First-principles data

Crystal; Space group; Case; Method; Remark; Result; lab value
IBrCl2; C2/m; -; r2SCAN+D4; -; "calculated density 3.57 g/cc; decomposition energy ΔE_d (compound minus competing phases) 71 meV per atom"; -
Ga₂RuLi; Fm3̄m; -; PET-OMAD-S (machine-learned potential); without LO-TO splitting; highest phonon wavenumber at q = 0 (without LO–TO splitting) 396 cm⁻¹; -
VRb₂Cl₆; I4/mmm; -; DFT-PBE; -; magnetic moment 0.1 μB/atom; -
MnLiF₄; C2/m; -; r2SCAN+rVV10; -; "largest local moment 3.21 Bohr magnetons; μ_0M_s 0.00 T; energy of the lowest non-ferromagnetic order relative to the ferromagnetic state 0.0 meV per magnetic atom"; -
InGaS2; P63mc; sheet, 4 layers; r2SCAN+D4; -; energy of cleavage 0.2 J/m2; -
AgPd₂Te; Fm3̄m; -; r2SCAN+rVV10; -; ΔH_f -0.2 eV/atom; -
Ba2ZrSnO6; P4/mmm; -; HSE06@PBE; -; "calculated widest band gap in the vicinity of the Fermi level 5.125 eV; calculated HOMO-LUMO gap 5.125 eV"; BaZr0.5Sn0.5O3 (alloy, Pm-3m): band gap = 4.2 eV (UV-vis diffuse reflectance at room temperature)
GeSb₂Se₄; R3m; two-dimensional structure, 1-layer; rev-vdW-DF2; -; energy of cleavage 0.4 J/m2; -
InMgLi₂; Fm3̄m; -; r2SCAN, for the best-conducting or the mean polarisation; -; ħω_p of the lowest plasmon (most conductive polarisation or polarisation average) 11.16 eV; -
CoNiSi₂; P4/mmm; in the unit cell of RuCoSi₂; DFT-PBEsol; -; "DOS within ~0.2 eV of E_F 0.615 states/eV per atom; average Fermi velocity 3.865 10⁵ m/s; ħω_p (directional average) 5.360 eV; free-carrier plasma energy in the ab plane 5.595 eV; Drude ħω_p (c-axis component) 4.856 eV; directionally averaged resistivity–mean free path product 8.461 10⁻¹⁶ Ω m²"; -
HoRbCl₄; P2/c; -; hybrid DFT (HSE06); 4f levels left out; calculated E_gap 6.6 eV; -
Rh₄LaTe; P6̄m2; -; DFT (r2SCAN); -; "calculated density 9.96 g/cc; decomposition energy ΔE_d (compound minus competing phases) 175 meV per atom; E_coh per atom 5.13 eV/atom; density of states at the Fermi level 1.21 per eV per atom"; -
Bi₂MnTe₄; -; two-dimensional structure, bilayer, parallel stacking, Te above subsurface Te; PET-OMat-S+D3(BJ) (machine-learned potential); -; interlayer binding energy of the bilayer 0.409 J/m2; -
GaSnO₄B; Pmc2₁; gap: G0W0; the Bethe-Salpeter equation (on r2SCAN's bands, from G0W0's gap); -; calculated lowest dipole-allowed excitonic transition energy (using the G_0W_0 gap) 4.31 eV; -
SrCl₂O₈; I4̄; -; DFT (r2SCAN); -; "calculated density 3.06 g/cc; decomposition energy ΔE_d (compound minus competing phases) 107 meV per atom; E_coh per atom 3.16 eV/atom"; SrCl2O8 (phase not stated): density = 2.973 g/cm³
Ni₇O₈; Fm3̄m; u: 7.0, double counting: fixed, kelvin: 1200; PBEsol+DMFT at 1200 K with U = 7 eV and a fixed double counting; -; magnetic-ion contribution to the states at the poorer edge of the DMFT gap (0 if there is no gap or a wide band sets it) 5 %; -
MgSiO3; Cm; at 10 GPa; DFT (r2SCAN); -; conduction-band effective mass 0.41 m_e; -
Hf₂SSeTe₂; P3m1; As_S, 1 of 4 replaced; PBE+D3(BJ); -; substitution energy E_sub 2.0 eV; -
AlB2-type ZrB2; P6/mmm; at 7.5 GPa; DFT (r2SCAN); -; DOS within ~0.2 eV of E_F 0.097 states/eV per atom; -
PaSiAs; I4/mmm; -; r2SCAN+rVV10; -; magnetic moment 0.0 μB/atom; -
α-Ga; -; uniaxial strain ∥ [100]: +1%; DFT (r2SCAN); -; V/N 19 Å³/atom; unstrained Ga (Cmce): volume = 19.47 Å³/atom (diffraction)
AlTiPd₂ (0001); P6₃/mmc; -; DFT (r2SCAN); -; surface energy σ 1.7 J/m2; -
KTaSe3; Pm-3m; -; DFT-PBEsol; -; softest optical mode frequency at q = 0 (negative if unstable) 58.18 cm⁻¹; -
YbIrAs; P-62m; no spin; DFT (r2SCAN); -; "modulus of elasticity in shear 74.5 GPa; Young's modulus 190 GPa"; -